Simulation summary

Q: What does r²SCAN+rVV10 give for Cs2OsBr5Cl (space group I4mm)?
A: The me* in the ab plane is 17 m₀ and the me*[001] is 16 m₀.

Q: What does r2SCAN meta-GGA give for Ba2SrPd2 (space group P4/mbm)?
A: The nearest-neighbour Pd–Pd distance is 2.93 Å, the shortest Sr–Pd distance is 3.34 Å and the shortest Ba–Pd distance is 3.36 Å.

Q: What does r²SCAN+SOC give for BaSr3Ti4O12 (space group P4/mmm)?
A: The valence-band spin splitting is 0.00 meV, the valence-band linear Rashba/Dresselhaus spin-splitting coefficient is 0.00 eV Å, the spin-orbit-induced spin splitting in the conduction band is 0.00 meV and the spin-splitting strength α in the conduction band is 0.00 eV Å.

Q: What does r2SCAN meta-GGA give for Li2CuSb (space group F-43m) (300 K)?
A: The 3rd-order/2nd-order force ratio in percent for thermal displacements with classical statistics is 26, the 100 × τ_4ph⁻¹/τ_total⁻¹ for heat-carrying modes is 26 and the percentage contribution of tunneling to thermal conductivity is 6.

Q: What does DFT (PBEsol) give for Hf2TaSi2 (space group P4/mbm)?
A: The formation energy from the elements is -0.85 eV atom⁻¹.

Task: estimate the r2SCAN meta-GGA result for Ce3Ga4Cl (space group I4/mcm).
Answer: imaginary part of the interband dielectric function at 3 eV 12 and imaginary part of the interband dielectric function at 5 eV 8.2

Task: estimate the r2SCAN meta-GGA result for titanium silicon carbide MAX phase.
Answer: Tc (μ* = 0.10) 1.0 K and Tc (μ* = 0.16) 0.11 K

Task: estimate the r²SCAN+U shifted to the HSE06 gap result for iron(II) selenate (space group Pnma).
Answer: computed excess of the optical onset over the energy gap 0.92 eV, absorption threshold for vertical transitions at α = 10 μm⁻¹ 5.17 eV, α_direct at λ = 589 nm 0.00 per μm and theoretical maximum power conversion efficiency of a 0.5 μm thick solar cell from direct absorption 1.1 %

Task: estimate the r2SCAN meta-GGA result for alpha-silicon nitride (remark: signs depend on the cell's orientation).
Answer: piezoelectric matrix element e11 (stress-charge form) 0.06 C m⁻², piezoelectric matrix element e15 (stress-charge form) -0.05 C m⁻², piezoelectric matrix element e31 (stress-charge form) 0.01 C m⁻² and piezoelectric matrix element e33 (stress-charge form) 0.16 C m⁻²

Q: What does PBE0 give for silver aluminum selenide (space group P3m1)?
A: The volume is 21.4 Å^3/atom.
In experiments on AgAlSe2 (I-42d), the volume is 23.83 Å³/atom (diffraction).

Q: What does r²SCAN+U give for NiFeV4O12 (space group C2) (remark: without LO-TO splitting)?
A: The top zone-centre optical mode is 963 cm^-1.

Q: What does WC give for LiIn3 (space group I4/mmm)?
A: The formation energy from the elements is -0.18 eV atom⁻¹.

Q: What does r2SCAN meta-GGA give for Ti3Nb3GeSi2 (space group P-62m)?
A: The titanium electric field gradient (Vzz) is -1.70 ×10²¹ V/m², the EFG asymmetry (Ti) is 0.03, the absolute value of the nuclear quadrupole coupling constant of titanium is 10.2 MHz, the frequency of the uppermost Ti NQR line is 2.18 MHz, the niobium electric field gradient (Vzz) is 2.98 ×10²¹ V/m² and the EFG asymmetry (Nb) is 0.44.

Q: What does r²SCAN+rVV10 give for AuI7 (space group P-1)?
A: The electron effective mass along a direction 21° from [1−10] is 0.51 m₀, the electron effective mass at 17° from the c axis is 2.1 m₀ and the electron effective mass along a direction 11° from [110] is 9.4 m₀.

Q: What does r2SCAN meta-GGA give for Ti2Pd3 (space group Cmcm)?
A: The mean net atomic charge of Ti from Bader analysis is 1.51 e and the mean net atomic charge of Pd from Bader analysis is -1.01 e.

Q: What does HSE12 give for Pb4Hg2Se4TeS (space group Cm)?
A: The volume is 34.2 Å^3/atom.

Task: estimate the HSE06+SOC result for holes in the valence band of lanthanum silver oxysulfide (space group P4/nmm).
Answer: Seebeck coefficient (1e+18 cm⁻³ doping, 900 K) 708 uV/K, Seebeck coefficient (1e+19 cm⁻³ doping, 900 K) 510 uV/K, Seebeck coefficient (1e+20 cm⁻³ doping, 900 K) 314 uV/K and Seebeck coefficient (1e+21 cm⁻³ doping, 900 K) 139 uV/K

Q: What does r²SCAN+rVV10 with HSE06 band edges give for Sb(0001) on CaCO3(10−14) (calcite structure)?
A: The n-SBH is 3.85 eV.

Q: What does r2SCAN meta-GGA give for 6H-BaFeO3 (0001) (space group P63/mmc) (half a layer of Fe termination above 3 O)?
A: The E_vac − EF is 3.36 eV.

Task: estimate the r²SCAN+rVV10 result for AgHg2Br6 (space group C2/c).
Answer: magnetic moment 0.00 Bohr magnetons per atom

Task: estimate the r2SCAN meta-GGA result for Co4Ni4Rh (space group I4/mmm).
Answer: mean Bader atomic volume of cobalt 10.5 Å3, mean Bader atomic volume of nickel 10.8 Å3 and mean Bader atomic volume of rhodium 14.6 Å3

Q: What does r2SCAN meta-GGA give for ZrRh6Zn5 (space group Cmmm)?
A: The number of electrons in occupied 4d states per Zr atom is 3.0, the DOS-weighted average of E − EF over occupied Zr 4d states is -3.09 eV, the number of electrons in occupied 4d states per Rh atom is 8.6, the DOS-weighted average of E − EF over occupied Rh 4d states is -2.20 eV, the number of electrons in occupied 3d states per Zn atom is 10 and the DOS-weighted average of E − EF over occupied Zn 3d states is -6.85 eV.

Q: What does r2SCAN meta-GGA give for La4Mg3Rh2 (space group P2/m)?
A: The La 5d partial density of states at the Fermi level per eV per La atom is 0.87, the La 4f partial density of states at the Fermi level per eV per La atom is 0.076 and the Rh 4d partial density of states at the Fermi level per eV per Rh atom is 0.21.

Task: estimate the r2SCAN meta-GGA result for SrZnB2O5 (space group C2).
Answer: electron effective mass m* 0.52 m₀

Task: estimate the r2SCAN meta-GGA result for LaRh2GaSi (space group P4/nmm).
Answer: real part ε1 of the complex permittivity for 633 nm light -0.24 and ε″(633 nm) 16

Q: What does r²SCAN+U give for Zn2Fe3VO8 (space group C2/m)?
A: The volume is 10.7 Å^3/atom.

Q: What does r2SCAN meta-GGA give for V4Ge2CN (space group P-3m1)?
A: The imaginary part of the interband dielectric function at 0.5 eV is 76, the imaginary part of the interband dielectric function at 0.75 eV is 69, the imaginary part of the interband dielectric function at 1 eV is 38, the imaginary part of the interband dielectric function at 1.25 eV is 35, the imaginary part of the interband dielectric function at 1.5 eV is 26 and the imaginary part of the interband dielectric function at 2 eV is 18.

Task: estimate the r²SCAN+SOC result for CuInZrSeS2 (space group Cmcm) (remark: The undoped crystal's own electrons and holes change the coefficient by 10 μV/K or more up to 10¹⁸ per cm³ at 600 K and up to 10¹⁹ at 900 K, and the second set's often at heavier doping and lower temperature too. Those values hang on the gap, and on giving electrons and holes the same relaxation time. r2SCAN usually makes a gap too narrow).
Answer: undoped electrical conductivity over relaxation time at room temperature 1.3e-05 ×10¹⁸ per Ω m s, undoped electrical conductivity over relaxation time at 600 K 0.021 ×10¹⁸ per Ω m s and undoped electrical conductivity over relaxation time at 900 K 0.31 ×10¹⁸ per Ω m s

Task: estimate the r2SCAN meta-GGA result for Cu2MgSn3S8 (space group R-3m) (300 K).
Answer: frequency ω at which the normalized cumulative κL of 100 nm grains reaches 50% 71 cm^-1 and frequency ω at which the normalized cumulative κL of 100 nm grains reaches 90% 238 cm^-1

Q: What does r²SCAN+D3(BJ) give for γ-InSe (space group R3m) (+2.4% biaxial strain in the (0001) plane, other dimensions held)?
A: The E_strained − E_unstrained is 9.291 meV/atom and the mean in-plane stress (negative in compression) is 2.037 GPa.

Q: What does HSE06 hybrid DFT give for the point defect Mg_Y in YIn3S6 (space group P21/m)?
A: The charge-state transition level (1+/1-) referenced to the VBM is 0.97 eV and the charge-state transition level (1+/1-) under the CBM is 1.01 eV.

Task: estimate the r²SCAN with HSE06 band edges result for Li on Sr's site in Sr7GeN6 (space group Pbcn) (site 8d at 0.04 0.24 0.52) (remark: further charges may be stable).
Answer: acceptor ionization energy (0/1-) 0.48 eV and charge-state transition level (0/1-) under the CBM 1.68 eV